Computed values

orthorhombic Cl1 O2 Ta1 (space group Cmcm)
functional: r2SCAN+rVV10
calculated smallest valence-to-conduction band separation at the same k-point: 2.70 eV
calculated SOC-corrected band gap: 2.68 eV

hocartite (Ag2FeSnS4)
functional: GW (G₀W₀@r2SCAN)
calculated smallest valence-to-conduction band separation at the same k-point: 0.84 eV
calculated SOC-corrected band gap: 0.59 eV
quasiparticle renormalization factor Z at the VBM: 0.61
Z_CBM: 0.73

monoclinic Ag1 Bi3 O6 (space group P21/c)
functional: DFT-HSE06
calculated smallest valence-to-conduction band separation at the same k-point: 2.62 eV
calculated SOC-corrected band gap: 2.46 eV

chalcopyrite BeSiAs2
functional: DFT-HSE06
calculated smallest valence-to-conduction band separation at the same k-point: 1.64 eV
calculated SOC-corrected band gap: 1.54 eV

cubic Mn5 O12 Si3 (space group Ia-3d)
functional: RPBE
calculated smallest valence-to-conduction band separation at the same k-point: 0.66 eV

orthorhombic B3 N1 O10 Pb3 (space group Pnma)
functional: PBE0
calculated smallest valence-to-conduction band separation at the same k-point: 5.30 eV

tetragonal Au2 F8 K1 Rb1 (space group I-4)
functional: DFT-HSE06
calculated smallest valence-to-conduction band separation at the same k-point: 4.72 eV
calculated SOC-corrected band gap: 4.41 eV
calculated lowest direct energy gap with spin–orbit effects: 4.48 eV

monoclinic Ba2 P1 Sb1 Sn1 (space group P21/m)
functional: DFT-HSE06
calculated smallest valence-to-conduction band separation at the same k-point: 0.78 eV
calculated SOC-corrected band gap: 0.22 eV
calculated lowest direct energy gap with spin–orbit effects: 0.75 eV

cubic Fr2 I6 Mo1 Na1 (space group Fm-3m)
functional: r2SCAN+U+rVV10
calculated smallest valence-to-conduction band separation at the same k-point: 2.01 eV
calculated SOC-corrected band gap: 1.80 eV

hexagonal B1 Mo1 O3 (space group P-6m2), nonmagnetic calculation
functional: DFT-HSE06
calculated smallest valence-to-conduction band separation at the same k-point: 1.26 eV
ρ: 4.24 g/cm3

monoclinic Be1 Ca1 Mn1 P2 (space group P21/m)
functional: DFT-HSE06
calculated smallest valence-to-conduction band separation at the same k-point: 1.19 eV

rhombohedral F3 Pt1 (space group R-3)
functional: DFT-r2SCAN
calculated smallest valence-to-conduction band separation at the same k-point: 1.57 eV
calculated SOC-corrected band gap: 1.00 eV

monoclinic Ca1 O5 Tl1 V1 (space group C2/c)
functional: DFT-HSE06
calculated smallest valence-to-conduction band separation at the same k-point: 3.38 eV

triclinic O3 V2 (space group P-1)
functional: DFT-HSE06
calculated smallest valence-to-conduction band separation at the same k-point: 2.66 eV
expt.: O3 V2 (C2/c): band gap 0.6 eV (at an unstated temperature)

tetragonal Cl1 Fe1 Mo1 O4 (space group P4/nmm)
functional: DFT-HSE06
calculated smallest valence-to-conduction band separation at the same k-point: 3.49 eV

orthorhombic Cs2 F5 Mg1 Rb1 (space group Immm)
functional: DFT-HSE06
calculated smallest valence-to-conduction band separation at the same k-point: 7.66 eV
calculated SOC-corrected band gap: 7.66 eV